ordered In0.375Ga0.625Se (P3m1, no. 156) / LDA / theoretical widest gap near the Fermi level: 0.353 eV / theoretical gap between filled and empty levels: 0.353 eV
LuNi2B2C (I4/mmm, no. 139) / PBE / formation energy: -0.49 eV/atom
Fe3Al2Si3 (P-1, no. 2), (0 1 0) facet, terminated by Si over Al / r²SCAN / surface energy: 2.00 J/m2
Mg2InPN4 (Pmn21, no. 31), for T = 600 K / r²SCAN / frequency below which heat is carried (50%): 63 cm-1 / frequency below which heat is carried (90%): 237 cm-1
LuScSe4 (P4mm, no. 99), periodic 1/1 multilayer / r²SCAN / formation energy: -1.54 eV/atom
Cu2CdB2O6 (P21/c, no. 14) / r²SCAN / volume: 11.0 Å³/atom; vs experiment: volume 10.79 Å³/atom (diffraction)
Ba2NbSbO6 (Pmmn, no. 59) / r²SCAN / energy above hull: 90 meV/atom / cohesive energy: 5.71 eV/atom / density: 5.99 g/cm³ / formation energy with spin-orbit coupling: -2.692 eV/atom
YAg (100)/triclinic HfZrO4 (001) [baddeleyite (001)] / r2SCAN+rVV10 / shortest distance across: 2.25 Å / interface dipole: -0.46 eV
CoF2 (100)/KH (110) / r2SCAN+rVV10 / work of separation: 0.68 J/m² / shortest distance across: 1.64 Å / interface dipole: 2.66 eV
Fe14CoNi (I4/mmm), +1% biaxial strain in the (001) plane / r²SCAN / net magnetic moment: 2.45 μB/atom
Ru2Si (001)/SrTiN2 (001) / r2SCAN+rVV10 / shortest distance across: 1.87 Å / interface dipole: 3.34 eV
Mg3AuN (Pm-3m), Se substituting for N, 1 in 8 / r²SCAN (remark: doubtful) / substitution energy: 2.31 eV
IrCo5Al6 (Cmmm, no. 65), (0 1 0) facet, 6.1 Å thick / r²SCAN / surface energy: 2.50 J/m2
In3Ir5S12 (Imma, no. 74) / HSE06 / theoretical band gap: 1.40 eV
Sr3Ga2As4 (C2/c, no. 15) / r2SCAN+rVV10 / electron density of states mass: 0.63 m_e / effective density of conduction states at 300 K: 1.2e+19 per cm³ / distance to the next conduction band: 0.22 eV / hole mass: 0.34 m_e / hole density of states mass: 0.40 m_e / effective density of valence states at 300 K: 6.3e+18 per cm³
VGa2F4 (I4/mmm, no. 139) / LDA / theoretical band gap: 0.00 eV